Simulation summary

We ran r2SCAN+SOC on hole carriers in Ag2CdSnTe2Se2 (No. 42) (remark: The undoped crystal's own electrons and holes change the coefficient by 10 μV/K or more up to 10¹⁹ per cm³ at 300 K, up to 10²⁰ at 600 K and up to 10²⁰ at 900 K, and the second set's often at heavier doping and lower temperature too. Those values, of which some even have their sign reversed, hang on the gap, and on giving electrons and holes the same relaxation time. r2SCAN usually makes a gap too narrow. HSE06 gives these bands a gap of 0.35 eV) and found that its peak τ-scaled power factor σS²/τ at 300 K is 13 ×10¹⁰ W/(m K² s), its peak τ-scaled power factor σS²/τ at 600 K is 33 ×10¹⁰ W/(m K² s) and its peak τ-scaled power factor σS²/τ at 900 K is 48 ×10¹⁰ W/(m K² s). We ran HSE06+SOC on hole carriers in C8H10K4O13 (No. 5) (remark: The holes are so heavy that they may hop rather than move in bands, which the calculation assumes) and found that its peak τ-scaled power factor σS²/τ at 300 K is 4.7 ×10¹⁰ W/(m K² s), its peak τ-scaled power factor σS²/τ at 600 K is 5.3 ×10¹⁰ W/(m K² s) and its peak τ-scaled power factor σS²/τ at 900 K is 5.0 ×10¹⁰ W/(m K² s). We ran r2SCAN meta-GGA on RuAuAl2 (P4/mmm) and found that its unscreened plasma frequency is 5.58 eV, its RMS Fermi velocity is 8.14 ×10⁵ m/s, its resistivity–mean free path product (ρλ) is 14.3 ×10⁻¹⁶ Ω m², its ω_p,min is 3.78 eV, its highest plasma frequency ω_p in any direction is 6.29 eV and its ρλ product along the best axis is 11.6 ×10⁻¹⁶ Ω m². We ran r2SCAN with HSE06 band edges on nitrogen replacing arsenic (N_As) in rhodium diarsenide (No. 14) (4e position (0.16, 0.13, 0.82), grown under conditions most conducive to this defect) and found that its defect formation enthalpy with the Fermi energy at midgap is 3.31 eV. When Nb6NiPt (Pm-3) is calculated with SevenNet-l3i5 (machine-learned potential), the enthalpy of formation is -0.2 eV per atom. Experimentally, BaSi2 (Pnma) has a longitudinal speed of sound of 4.1 km/s (measured sound velocity) and a Debye temperature of 260 K. When BaSi2 (P4332) is calculated with PET-OMAD-S (machine-learned potential), the polycrystalline longitudinal sound velocity is 4.700 km/s, the transverse acoustic velocity v_T in polycrystalline form is 2.774 km/s and the Debye temperature derived from elastic moduli is 313.8 K. We ran MACE-MPA-0 (machine-learned potential) on Sr2ScAgO6 (Fm-3m) and found that its enthalpy of formation is -2.1 eV per atom. We ran HSE06 hybrid DFT on PbTiSiO5 (No. 15) and found that its calculated bandgap energy is 3.2 eV. We ran r2SCAN+SOC on hole carriers in C12H12CdN12 (No. 2) (remark: The holes are so heavy that they may hop rather than move in bands, which the calculation assumes) and found that its peak τ-scaled power factor σS²/τ at 300 K is 2.2 ×10¹⁰ W/(m K² s), its peak τ-scaled power factor σS²/τ at 600 K is 3.9 ×10¹⁰ W/(m K² s) and its peak τ-scaled power factor σS²/τ at 900 K is 4.8 ×10¹⁰ W/(m K² s). When Ni15Cu4Ga (P4/mmm) is calculated with r2SCAN meta-GGA, the enthalpy of formation is 0.0 eV per atom. When MnFe4W3O16 (No. 5) is calculated with r2SCAN+U, the volume is 11 Å^3/atom. When a nanosheet of SnZnSe2 (No. 186) (thickness 1 layer) is calculated with r2SCAN meta-GGA (remark: doubtful: it includes the strain energy of another functional's geometry), the enthalpy of formation is -0.5 eV per atom. We ran r2SCAN meta-GGA on ScBiS3 (No. 11) and found that its volume is 26 Å^3/atom. We ran r2SCAN meta-GGA on TaW (No. 11) and found that its volume is 17 Å^3/atom. We ran r2SCAN meta-GGA on a random solid solution of Co0.25Mn0.75Sn2 (No. 140) and found that its average magnitude of the local Mn spin moment (atomic spheres) is 3.52 Bohr magnetons and its average magnitude of the local Co spin moment (atomic spheres) is 1.44 Bohr magnetons. We ran r2SCAN+SOC on electron transport in Hg3SeS2 (No. 9) (remark: The undoped crystal's own electrons and holes change the coefficient by 10 μV/K or more up to 10¹⁸ per cm³ at 300 K, up to 10¹⁹ at 600 K and up to 10¹⁹ at 900 K, and the second set's often at heavier doping and lower temperature too. Those values hang on the overlap, and on giving electrons and holes the same relaxation time. r2SCAN can close a real gap) and found that its S (900 K, doping 1e+18 cm⁻³) is -34 uV/K and its S (900 K, doping 1e+19 cm⁻³) is -55 uV/K. We ran r2SCAN with HSE06 band edges on a vacant lanthanum site (Vac_La) in orthorhombic perovskite LaTmO3 and found that its number of unpaired electrons in the +3 charge state is 0.00, its number of unpaired electrons in the +1 charge state is 0.00, its number of unpaired electrons in the -1 charge state is 0.00, its number of unpaired electrons in the -2 charge state is 1 and its number of unpaired electrons in the -3 charge state is 0.00. When RuZn5 (No. 87) (element: Zn) is calculated with r2SCAN, harmonic, the lowest Γ-point optical phonon frequency (r2SCAN, negative if imaginary) is -59 cm-1, the highest Γ-point phonon frequency without LO-TO splitting (r2SCAN) is 253 cm-1, the lowest r2SCAN phonon frequency at zone-boundary points q = G/2 (negative if imaginary) is -49 cm-1, the r2SCAN most negative phonon frequency (0 if no imaginary modes) is -59 cm-1 and the highest frequency in the r²SCAN phonon dispersion is 253 cm-1. We ran r2SCAN meta-GGA on V12Ga3As (No. 47) and found that its average V Bader charge is 0.42 e, its average Ga Bader charge is -1.18 e and its average As Bader charge is -1.51 e. When EuPdGe (No. 14) is calculated with r2SCAN meta-GGA, the modulus of rigidity is 23.8 GPa, the E-modulus is 62.5 GPa, the Poisson's ratio (μ) is 0.31, the mass density is 8.35 g/cm^3, the bulk modulus −V(∂P/∂V) is 53.4 GPa and the universal anisotropy is 1.0. We ran r2SCAN meta-GGA on DyRhGa5 (No. 123) and found that its phonon-limited resistivity at 300 K along the most conductive direction (r2SCAN) is 14.21 μΩ·cm, its resistivity ratio of the least conductive to the most conductive direction at the r2SCAN level is 1.50, its Ziman resistivity ρ_e-ph at T = 77 K (r²SCAN) is 2.91 μΩ·cm, its r2SCAN relative temperature coefficient of the electron-phonon resistivity, d(ln ρ)/dT, at 300 K is 0.352 % per K, its Drude momentum relaxation time at T = 300 K calculated with r²SCAN is 11.0 fs and its ħω_p (r²SCAN) is 5.28 eV. When Co2Pt2O7 (No. 227) is calculated with r2SCAN meta-GGA, the average cobalt spin moment with its induced spin polarisation included is 2.01 Bohr magnetons. We ran r2SCAN+rVV10 on amorphous Ta69Ga26Bi5 oxide (remark: a learned potential made the glass) and found that its ρ is 7.155 g/cm^3, its E-modulus is 89.698 GPa, its average coordination number of the cations is 5.380, its bond length averaged over all bonds is 1.973 angstrom and its formation energy is -2.739 eV per atom. When CaFeZrNbO7 (C2/c) is calculated with r2SCAN+U, the E above hull is 12 meV per atom and the mass density is 4.93 g/cm^3.